compound; space group; case; method; remark; result; measured
cubic Pb2Pm2O7; Fd-3m, #227; -; r2SCAN; -; electron band mass 0.34 mₑ; -
orthorhombic Mn2AlO4; Pnma, #62; -; r²SCAN+U; -; theoretical lowest direct bandgap 0.76 eV; -
monoclinic LaMoBO6; P2_1, #4; -; r2SCAN; -; "G 37 GPa; elastic modulus (E) 100 GPa"; -
tetragonal TiCuSn; I4/mmm, #139; -; r2SCAN; -; "magnitude of C_Q(Cu) 9.89 MHz; highest Cu NQR frequency 5.03 MHz; tin electric field gradient (V_zz) 7.00 ×10²¹ V/m²; asymmetry parameter of the electric field gradient at Sn 0.00"; -
tetragonal K2Mg5Sn3; I4/mmm, #139; mobile electrons; r²SCAN + spin-orbit coupling; The undoped crystal's own electrons and holes change the coefficient by 10 μV/K or more up to 10²⁰ per cm³ at 300 K, up to 10²¹ at 600 K and up to 10²¹ at 900 K, and the second set's often at heavier doping and lower temperature too. Those values hang on the overlap, and on giving electrons and holes the same relaxation time. r2SCAN can close a real gap. HSE06 gives these bands no gap; "Seebeck coefficient S at T = 900 K and doping concentration 1e+18 cm⁻³ -46 μV/K; Seebeck coefficient S at T = 900 K and doping concentration 1e+19 cm⁻³ -47 μV/K; Seebeck coefficient S at T = 900 K and doping concentration 1e+20 cm⁻³ -54 μV/K; Seebeck coefficient S at T = 900 K and doping concentration 1e+21 cm⁻³ -86 μV/K"; -
a-Al28.57Mg14.29O57.14; -; zirconium incorporated on the aluminum site, site-averaged; HSE06; "this method missed its lab check; a learned potential made the glass"; "0 → +1 charge transition level above the valence band top, atoms fixed in the relaxed structure of charge state 0 2.96 eV; vertical defect level below E_c, charge state 0 to +1 2.22 eV"; -
ScNi4As2; Cmmm; (010) surface, no spin; r2SCAN; -; work function 3.29 eV; -
Li3Tl; Fm-3m; at 1.5 GPa; PET-OMAD-S (machine-learned potential); -; volume per atom 16.9 A^3/atom; Li3Tl (Fm-3m) at ambient pressure: volume = 18.55 Å³/atom (diffraction)
L21 TiMnRh2; -; -; r2SCAN; -; "11 component of the elastic stiffness tensor in Voigt notation 285 GPa; 12 component of the elastic stiffness tensor in Voigt notation 155 GPa; 44 component of the elastic stiffness tensor in Voigt notation 101 GPa"; -
tetragonal CdIn2Se4 (cadmium indium selenide); I-42m, #121; -; r2SCAN; signs depend on the cell's orientation; second harmonic generation (SHG) coefficient d14 -40.6 pm/V; -
Bi2MgF12; P-1; at 300 K; r²SCAN+rVV10; -; "phonon frequency below which 50% of the heat is carried 36 cm-1; phonon frequency below which 90% of the heat is carried 166 cm-1"; -
In4CuO7; C2/m; at 4 GPa; HSE06; -; theoretical energy band gap 0.00 eV; -
orthorhombic Ca5Al2Sb6; Pbam, #55; positive charge carriers (holes); HSE06 + spin-orbit coupling; -; "Seebeck coefficient S at T = 900 K and doping concentration 1e+18 cm⁻³ 63 μV/K; Seebeck coefficient S at T = 900 K and doping concentration 1e+19 cm⁻³ 300 μV/K; Seebeck coefficient S at T = 900 K and doping concentration 1e+20 cm⁻³ 221 μV/K; Seebeck coefficient S at T = 900 K and doping concentration 1e+21 cm⁻³ 40 μV/K"; -
fergusonite LuNbO4; C2/c; +2% uniaxial strain along [010]; HSE12s+SOC; doubtful; electron band mass 1.39 mₑ; -
tetragonal CuAlBr4 (copper(I) tetrabromoaluminate); P-42c, #112; self-trapped hole polaron; r²SCAN+rVV10; -; polaron binding energy 0.04 eV; -
tetragonal MgTi2Rh3; P4/mmm, #123; palladium incorporated on the rhodium sublattice (next to 4 Mg, 6 Rh and 4 Ti), site fraction 1/12; PBEsol; -; DOS near E_F (about ±0.4 eV) 0.828 states/eV per atom; -